[r2SCAN] Ni₂₀Ga₃B₆ (Fm3̄m): DOS at the Fermi level = 0.44 per eV per atom
[r²SCAN+rVV10 with HSE06 band edges] Ba₂ZrO₄(001) on top of MgF₂(100): VBM of Ba₂ZrO₄ relative to MgF₂ = 4.02 eV, CBM of Ba₂ZrO₄ relative to MgF₂ = -1.00 eV
[HSE06 + spin-orbit coupling] HfZr₃S₈ (R3̄m), hole transport: absolute Seebeck coefficient S(T = 300 K) at doping level N = 1e+18 cm⁻³ = 608 μV K⁻¹, absolute Seebeck coefficient S(T = 300 K) at doping level N = 1e+19 cm⁻³ = 410 μV K⁻¹, absolute Seebeck coefficient S(T = 300 K) at doping level N = 1e+20 cm⁻³ = 213 μV K⁻¹, absolute Seebeck coefficient S(T = 300 K) at doping level N = 1e+21 cm⁻³ = 58 μV K⁻¹
[r²SCAN+rVV10 with HSE06 band edges] MgInAlTe4 (I-4), Mg on In's site (remark: further charges may be stable): (0/−) CTL above the VBM = 0.46 eV, (0/−) CTL below the CBM = 1.72 eV
[HSE06] Tl₄RuO₄ (C2/m): maximum atom-resolved spin moment = 1.599 μ_B
[r2SCAN] GaNbF₆ (P312): average electronic dielectric constant = 2.54
[r2SCAN] Mg2GeSe4 (Pnma): minimum Ge–Se interatomic distance = 2.33 Å, minimum Mg–Se interatomic distance = 2.69 Å
[r²SCAN+U] Ag₂Ni₂PtO₆ (C2/m): 4d-projected electron count per Ag site in the occupied bands = 9.7, silver 4d band centre (filled states only, Fermi level at zero) = -3.04 eV, 3d-projected electron count per Ni site in the occupied bands = 8.2, nickel 3d band centre (filled states only, Fermi level at zero) = -3.28 eV, 5d-projected electron count per Pt site in the occupied bands = 7.5, platinum 5d band centre (filled states only, Fermi level at zero) = -4.07 eV
[rMS-RPBEl] CoPtAgCu (Pmm2) (remark: doubtful: it includes the strain energy of another functional's geometry): formation energy = 0.1 eV atom⁻¹
[HSE06+D3] GaClF2 (C2/m): atomic volume = 16 Å³/atom
[r²SCAN+SOC] MoPt₂ (Immm), (100) plane strained biaxially by -1.6%: atomic volume = 15 Å³/atom; vs experiment: unstrained MoPt2 (Immm): volume 15.06 Å³/atom (diffraction)
[r²SCAN+U] Ba(VO)2(PO4)2 (P21/c): ΔE_hull = 6 meV atom⁻¹, crystallographic density Dx = 3.90 g/cm3
[r2SCAN] LaCoIr2Ga4 (R-3m): DOS at the Fermi level = 0.46 per eV per atom
[r²SCAN+U] paramontroseite vanadium dioxide: 3d-projected electron count per V site in the occupied bands = 2.9, centre of gravity of the occupied V 3d states with respect to the top of the valence band = -3.44 eV, 2p-projected electron count per O site in the occupied bands = 4.8, centre of gravity of the occupied O 2p states with respect to the top of the valence band = -3.80 eV
[r²SCAN+rVV10] AgPd₄Te₈ (F4̄3m): L* = 77, redness (a*) = -2, CIE b* = 0.00, CIELAB chroma C* = 2
[r²SCAN + spin-orbit coupling] LiAlP₂S₆ (C2/c), n-type conduction: absolute Seebeck coefficient S(T = 900 K) at doping level N = 1e+18 cm⁻³ = -718 μV K⁻¹, absolute Seebeck coefficient S(T = 900 K) at doping level N = 1e+19 cm⁻³ = -520 μV K⁻¹, absolute Seebeck coefficient S(T = 900 K) at doping level N = 1e+20 cm⁻³ = -321 μV K⁻¹, absolute Seebeck coefficient S(T = 900 K) at doping level N = 1e+21 cm⁻³ = -126 μV K⁻¹
[r²SCAN+U] CaMn2O4 (I41/a): conduction-band effective mass = 4.80 m_e
[r²SCAN+D3(BJ)] InSiS₃ (P3̄1m), (0001) plane strained biaxially by +1%: atomic volume = 22 Å³/atom
[r2SCAN] GdPtP (P-6m2), (0001) surface, ending in half a plane of Gd over PtP: Δz of surface Gd (positive away from the slab center) = -0.39 Å
[r2SCAN] CaMgS₂ (R3̄m): lattice thermal conductivity along the a axis at 300 K from the Boltzmann transport equation with r2SCAN = 8.94 W m⁻¹ K⁻¹, r2SCAN lattice thermal conductivity κL in the b direction at 300 K from the phonon Boltzmann equation = 8.94 W m⁻¹ K⁻¹, c-axis lattice thermal conductivity at 300 K from the Boltzmann transport equation with r2SCAN = 10.54 W m⁻¹ K⁻¹, phonon mean free path at 50% cumulative lattice thermal conductivity at 300 K (BTE, r2SCAN) = 15.2 nm, isotope-pure κph at T = 300 K, averaged over directions (BTE, r2SCAN) = 9.85 W m⁻¹ K⁻¹, proportion of heat-carrying phonon scattering due to four-phonon interactions in an r2SCAN BTE calculation at 300 K = 18.4 %
[PBEsol] Hf₄MnRh₃ (P4/mmm): formation energy = -0.7 eV atom⁻¹
[r2SCAN] Ca3Zn2Ga4 (C2/m): minimum Zn–Ga interatomic distance = 2.53 Å, minimum Ca–Ga interatomic distance = 3.10 Å
[r²SCAN+rVV10] Tc₂O₅F₄ (P2₁/c): m* of holes at 3° from the normal to (001) = 34 m_e
[r2SCAN] Mo₃Cr₃Ge₂ (Pmm2): Mo 4d projected DOS at the Fermi level (states/eV per Mo atom) = 0.62, Cr 3d projected DOS at the Fermi level (states/eV per Cr atom) = 0.74, Ge 4s projected DOS at the Fermi level (states/eV per Ge atom) = 0.019, Ge 4p projected DOS at the Fermi level (states/eV per Ge atom) = 0.13